crystal, space group, case, method, remark, highest-frequency Γ mode without LO–TO splitting [cm^-1], expt.
GaB3N3As, R3m, at the lattice parameters of AlB3N3As, DFT (r2SCAN), without LO-TO splitting, 1171, -
HoLiO2, P21/c, -, DFT (r2SCAN), without LO-TO splitting, 648, -
tetragonal CsN3, -, -, DFT (r2SCAN), without LO-TO splitting, 2091, "highest zone-centre phonon 2022 cm⁻¹ (azide antisymmetric stretch (nu3), infrared active)"
rhombohedral TiBaO3, -, -, DFT (PBEsol), without LO-TO splitting, 512, "highest zone-centre phonon 522 cm⁻¹ (single crystal, Raman scattering)"
211 MAX phase AlV2C, -, +1.5% uniaxial deformation along [1-100], DFT (r2SCAN), without LO-TO splitting, 702, -
CdZn4O2Te3, R3m, -, SevenNet-l3i5 (machine-learned potential), without LO-TO splitting, 493, -
RhKSe2, P-3m1, -, DFT (r2SCAN), without LO-TO splitting, 231, -
Sr3Ga3NbSi2O14, P321, -, DFT (r2SCAN), without LO-TO splitting, 999, -